Simulation summary

Formula & Space group & Case & Method & Remark & Result & experiment \\
\hline
Ti2FePt9 & P4/mmm & - & DFT-r2SCAN & - & volume dependence of the magnetic moment, ∂ln m/∂ln V 0.24; K 255 GPa & - \\
In2BiSe4 & P4/nnc & at 600 K & r2SCAN+rVV10 & - & 50% thermal conductivity accumulation frequency at 100 nm grain size 29 cm^-1; 90% thermal conductivity accumulation frequency at 100 nm grain size 96 cm^-1 & - \\
Cd2Au4Sr & I4/mmm & - & DFT-r2SCAN & - & electron-phonon coupling strength 0.33; partial λ of the lowest three phonon branches relative to λ_tot 26 %; SC transition temperature (Tc) 0.00 K; superconducting Tc from anisotropic theory 0.00 K; electronic specific heat coefficient γ including electron-phonon enhancement 5.7 mJ/(K² mol of formula units); D(E_F) including both spins 0.26 per eV per atom & - \\
WMoS4 & P-6m2 & -3% uniaxial strain along [11-20], other dimensions held & HSE06+D3(BJ) & - & theoretical energy gap 1.50 eV & unstrained WMoS4 (alloy, P63/mmc): band gap = 1.4 eV (photoluminescence at ambient conditions) \\
Pu2BiNa3Te6 & C2/m & - & r2SCAN+rVV10 shifted to the HSE06 gap & - & theoretical absorption onset energy minus bandgap 0.31 eV; direct absorption onset at α = 10 μm⁻¹ 3.17 eV; direct-transition absorption coefficient α(589 nm) 0.65 per μm; ideal PCE at 0.5 μm absorber thickness (direct transitions only) 16.9 % & - \\
Y4C5 & Pbam & - & DFT-r2SCAN & has imaginary modes; without LO-TO splitting & highest Γ-point phonon frequency 1475 cm^-1 & - \\
AlZn2Ag & Pmm2 & - & DFT-r2SCAN & - & n(Ag 4d) per atom summed over filled states 9.8; centroid of the occupied Ag 4d PDOS (E_F = 0) -5.83 eV; n(Zn 3d) per atom summed over filled states 10; centroid of the occupied Zn 3d PDOS (E_F = 0) -8.12 eV; n(Al 3p) per atom summed over filled states 3.0; centroid of the occupied Al 3p PDOS (E_F = 0) -4.43 eV & - \\
C16H6O8Pb2 & C2/m & - & r2SCAN+rVV10 & - & Pugh ratio (K/G) 2.44; longitudinal sound velocity 3.84 km s⁻¹; speed of sound (transverse waves) 1.98 km s⁻¹; average sound velocity 2.21 km s⁻¹; Debye temperature (Θ_D) 298 K; κ_ph,min 0.88 W/m-K & - \\
Y3CO & C2/m & spin-orbit: if heavy & linear response in r2SCAN & - & electron-phonon mass enhancement parameter λ 0.37 & - \\
VRhPd & Cmcm & - & r2SCAN + spin-orbit coupling & - & orbital moment of Pd for a-axis magnetisation 0.003 Bohr magnetons; orbital moment per V atom (M ∥ c) -0.003 Bohr magnetons; orbital moment per Pd atom (M ∥ c) 0.001 Bohr magnetons & - \\
GaCu2Sr2 & Immm & - & DFT-r2SCAN & - & reflectance at 450 nm 54 %; reflectance at 550 nm 62 %; reflectance at 633 nm 63 %; reflectance at 650 nm 64 % & - \\
anatase-type zirconium dioxide & - & - & the RPA on two polymorphs (on r2SCAN's orbitals) & - & ΔE_RPA (this structure minus the other) 69 meV/atom & - \\
Pr2NiO4 & Cmce & - & r2SCAN+U shifted to the HSE06 gap & 4f levels left out & direct absorption onset at α = 1 μm⁻¹ 4.33 eV; theoretical absorption onset energy minus bandgap 0.93 eV; direct absorption onset at α = 10 μm⁻¹ 5.24 eV; direct-transition absorption coefficient α(589 nm) 0.00 per μm; ideal PCE at 0.5 μm absorber thickness (direct transitions only) 0.0 % & - \\
Pnma SrZrO3(001), distorted by relaxation, on Im-3m Nb(110) & - & - & r2SCAN+rVV10 & carriers leaked into the film; this method missed its lab check & film ε_∞,zz (z along the surface normal) 4.31 & - \\
TiCa2O4 & Pnma & Sm at the Ca position (SmCa), site 4c at 0.22 0.25 0.49 & r2SCAN with HSE06 band edges & further charges may be stable & number of unpaired electrons outside 4f shells in charge state +1 0.00; number of unpaired electrons outside 4f shells in charge state 0 1 & - \\
InPt2Mg & Pmm2 & - & DFT-r2SCAN & - & platinum 5d density of states at the Fermi energy per eV per platinum atom 0.18; indium 5s density of states at the Fermi energy per eV per indium atom 0.036; indium 5p density of states at the Fermi energy per eV per indium atom 0.27 & - \\
CdAtBr & P21/m & - & r2SCAN+rVV10 & - & electron effective mass m* (in-plane) 0.21 m_e; electron DOS mass m_de 0.22 m_e; conduction-band effective DOS at 300 K 2.5e+18 per cm³; spacing of the two lowest CBs 0.73 eV; m_h 0.60 m_e; intralayer hole effective mass 0.46 m_e & - \\
Sn4Pt4Ba3 & Immm & - & DFT-r2SCAN & - & barium 5d density of states at the Fermi energy per eV per barium atom 0.42; platinum 5d density of states at the Fermi energy per eV per platinum atom 0.29; tin 5s density of states at the Fermi energy per eV per tin atom 0.040; tin 5p density of states at the Fermi energy per eV per tin atom 0.62 & - \\
MgHgCd2S4 & I-42m & interstitial H & DFT-HSE06 & - & (+/0) level relative to the valence band maximum 2.19 eV; (+/0) level's depth below the conduction band minimum 0.03 eV & - \\
GaAuNi2 & Fm-3m & - & GAM & - & V/N 13.6 A^3/atom & - \\
C14H14N4O6 & P-1 & - & r2SCAN+rVV10 & - & nearest-neighbour bond length d(H–N) 1.02 angstrom; nearest-neighbour bond length d(C–H) 1.08 angstrom; nearest-neighbour bond length d(C–O) 1.24 angstrom; nearest-neighbour C–C distance 1.38 angstrom & - \\
VW2Cr3 & P4/mmm & - & DFT-r2SCAN & - & net magnetization 0.11 T; P(E_F) -25 % & - \\
rutile germania & - & F–N complex (FO–NO) & PBE0 & - & association energy (energy released on pairing) for (F_{O}–N_{O})^{•} from F_{O}^{•} + N_{O}^{×} 0.17 eV; association energy (energy released on pairing) for (F_{O}–N_{O})^{×} from F_{O}^{•} + N_{O}′ 0.72 eV & - \\
sodium orthothioborate(1 0 -1) slab & C2/c & Na termination above S, from the bulk band edges & DFT-HSE06 & - & conduction band minimum below the vacuum level 1.75 eV & - \\